Simulation summary

## MnBaPF (space group P4/nmm, tetragonal)
r2SCAN meta-GGA results
lattice constant a: 4.253 Å
lattice constant c: 9.467 Å
density: 4.699 g/cm³
mean distance to the nearest neighbour: 2.587 Å
experiment: a = 4.179, c = 9.504 Å (293 K, diffraction)

## scandium aluminate (ScAlO$_3$) (space group R-3, rhombohedral), conduction-band electrons
r2SCAN + SOC results
Seebeck coefficient at 600 K (doping 1e+18 per cm³): -846 μV/K
Seebeck coefficient at 600 K (doping 1e+19 per cm³): -648 μV/K
Seebeck coefficient at 600 K (doping 1e+20 per cm³): -449 μV/K
Seebeck coefficient at 600 K (doping 1e+21 per cm³): -252 μV/K

## Ca$_2$Pt$_2$Ge (calcium platinum germanide) (space group C2/c, monoclinic)
r2SCAN meta-GGA results
remark: metallic, and in good metals electrons carry most of the heat
bulk over shear modulus: 2.24
longitudinal sound speed: 3.98 km/s
transverse sound speed: 2.11 km/s
mean sound speed: 2.35 km/s
Debye temperature: 254 K
minimum lattice thermal conductivity: 0.60 W/(m K)

## manganese hexafluorotitanate (MnTiF$_6$) (space group Fm-3m, cubic)
HSE06 hybrid DFT results
sizes of the largest moments within atomic spheres (Mn): 4.27 μB

## IrPd3Al4 (space group R3)
r2SCAN meta-GGA results
mean interband ε2 from 800 to 2500 nm: 23

## La2NiRhO6 (space group C2/m)
r2SCAN+U results
shear modulus: 47.6 GPa
Young's modulus: 131 GPa
Poisson ratio: 0.37
density: 7.27 g/cm³
hydrostatic bulk modulus: 170 GPa
universal anisotropy index: 2.7

## Al$_2$BP$_2$As (space group P3m1, trigonal), lead dopant on an aluminum site (Pb$_{Al}$) (site 4 of 4), 1 in every 16 substituted
TASK results
theoretical widest gap near the Fermi level: 0.828 eV
theoretical gap between filled and empty levels: 0.000 eV

## intermetallic Zr$_2$Pd$_2$Sn (space group P4/mbm, tetragonal)
r2SCAN meta-GGA results
mean interband ε2 from 800 to 2500 nm: 32

## intermetallic VMn$_4$Co$_{10}$Ga$_5$ (space group R-3m, rhombohedral)
r2SCAN meta-GGA results
plasma frequency: 2.23 eV
rms Fermi velocity: 2.12 ×10⁵ m/s
resistivity times mean free path: 23.2 ×10⁻¹⁶ Ω m²
lowest plasma frequency: 0.33 eV
highest plasma frequency: 2.73 eV
resistivity times mean free path along best axis: 15.6 ×10⁻¹⁶ Ω m²

## CsK2TeF (space group P4/mmm)
r2SCAN+rVV10 results
electron effective mass: 0.33 m_e

## K$_5$HCl$_4$ (space group R-3m, rhombohedral)
r2SCAN+rVV10 results
nearest neighbours (K–H): 2.93 Å
nearest neighbours (K–Cl): 3.10 Å

## Pb2SnAs2S6 (space group P-3)
r2SCAN+rVV10 results
energy above hull: 78 meV/atom
cohesive energy: 3.49 eV/atom
density: 5.17 g/cm³
formation energy with spin-orbit coupling: -0.330 eV/atom

## HoCsSiS$_4$ (space group P2$_1$2$_1$2$_1$, orthorhombic)
r2SCAN+rVV10 results
elastic constant (C11): 60.0 GPa
elastic constant (C12): 16.5 GPa
elastic constant (C13): 11.0 GPa
elastic constant (C22): 77.6 GPa
elastic constant (C23): 11.7 GPa
elastic constant (C33): 51.9 GPa

## PdPtSb$_6$ (palladium platinum antimonide) (space group C2/m, monoclinic)
r2SCAN+rVV10 results
electrons per atom (filled shells, Pd 4d): 9.2
band centre from the Fermi level (filled shells, Pd 4d): -4.21 eV
electrons per atom (filled shells, Pt 5d): 9.0
band centre from the Fermi level (filled shells, Pt 5d): -4.50 eV
electrons per atom (filled shells, Sb 5s): 1.7
band centre from the Fermi level (filled shells, Sb 5s): -9.80 eV

## AgBi$_{11}$Ta$_4$O$_{28}$ (silver bismuth tantalum oxide) (space group P1, triclinic), (1-10) face
r2SCAN meta-GGA results
surface energy: 0.7 J/m2

## mercury(II) molybdate (HgMoO$_4$) (space group C2/c, monoclinic), -2.4% (100) biaxial strain
DD-RSH-CAM results
theoretical band gap: 4.4 eV

## trirutile magnesium tantalate, oxygen monovacancy (V$_{O}$), Wyckoff position 8j (0.3, 0.3, 0.32)
DD-RSH-CAM results
remark: further charges may be stable
transition level above valence band (+2/+1): 4.55 eV
transition level below conduction band (+2/+1): 1.00 eV
transition level above valence band (+1/0): 4.85 eV
transition level below conduction band (+1/0): 0.70 eV

## Heusler InAu$_2$Gd
r2SCAN meta-GGA results
magnetic moment: 0.0 μB/atom

## Ca$_4$Bi$_2$S (calcium bismuth sulfide) (space group I4/mmm, tetragonal)
r2SCAN+rVV10 results
mean Bader charge (Ca): 1.42 e
mean Bader charge (Bi): -2.04 e
mean Bader charge (S): -1.60 e

## Ba$_2$CaLaS$_4$ (barium calcium lanthanum sulfide) (space group P2/m, monoclinic)
r2SCAN+rVV10 results
interband ε2 (0.5 eV): 0.28
interband ε2 (0.75 eV): 1.8
interband ε2 (1 eV): 0.56
interband ε2 (1.25 eV): 0.35
interband ε2 (1.5 eV): 0.30
interband ε2 (2 eV): 0.58

## intermetallic RhSn (space group Pnma, orthorhombic)
r2SCAN meta-GGA results
elastic constant (C44): 37.4 GPa
elastic constant (C55): 81.7 GPa
elastic constant (C66): 101 GPa

## Tl$_2$Zr$_2$SnSe$_6$ (thallium zirconium tin selenide) (space group C2/m, monoclinic)
r2SCAN+rVV10 results
energy above hull: 7 meV/atom
cohesive energy: 4.39 eV/atom
density: 6.23 g/cm³
formation energy with spin-orbit coupling: -1.053 eV/atom

## HgAg$_2$GeTe$_4$ (space group I-42m, tetragonal), +0.5% (100) biaxial strain
r2SCAN meta-GGA results
remark: without LO-TO splitting
highest zone-center phonon: 218 cm-1

## ScRu deposited on 6H-SiC(0001)
r2SCAN with HSE06 band edges results
remark: this method failed its lab check
electron barrier: 0.93 eV
hole barrier: 1.98 eV

## Cs2PdTe2 (space group Immm)
MACE-MPA-0 (machine-learned potential) results
lowest optical phonon at the zone centre (negative if imaginary): 31.20 cm⁻¹

## BaCaBiBr (barium calcium bismuth bromide) (space group R-3m, rhombohedral)
HSE06 hybrid DFT results
theoretical least direct gap: 2.54 eV
theoretical band gap with spin-orbit coupling: 1.98 eV
theoretical least direct gap with spin-orbit coupling: 2.07 eV

## film of hexagonal LiPd(10-11) on hexagonal Tm(10-11)
r2SCAN+rVV10 results
work of separation: 2.82 J/m²
shortest distance across: 2.67 Å
contact potential: 0.36 eV

## ordered La$_3$NSe$_{1.5}$S$_{0.5}$ (space group C2/m, monoclinic)
r2SCAN meta-GGA results
interband ε2 (0.5 eV): 13
interband ε2 (0.75 eV): 38
interband ε2 (1 eV): 22
interband ε2 (1.25 eV): 8.5
interband ε2 (1.5 eV): 4.5
interband ε2 (2 eV): 1.6

## Sr3Ga2Ge2 (space group Immm)
r2SCAN meta-GGA results
formation energy: -0.7 eV/atom

## C$_7$H$_{14}$N$_4$O$_3$ (space group P-1, triclinic)
r2SCAN+rVV10 results
hole mass (at 3° from [101]): 3.8 m_e
hole mass (at 7° from [110]): 29 m_e
hole mass (at 9° from [011]): 36 m_e

## ordered Cs$_{0.5}$Na$_{0.5}$FeI$_4$ (space group P-3, trigonal)
r2SCAN+U+rVV10 results
nearest neighbours (Fe–I): 2.55 Å
nearest neighbours (Na–I): 3.15 Å
nearest neighbours (Cs–I): 4.20 Å

## intermetallic Ru$_2$NbAl (space group P4/mmm, tetragonal)
r2SCAN meta-GGA results
reflectance (450 nm): 54 %
reflectance (550 nm): 56 %
reflectance (633 nm): 55 %
reflectance (650 nm): 55 %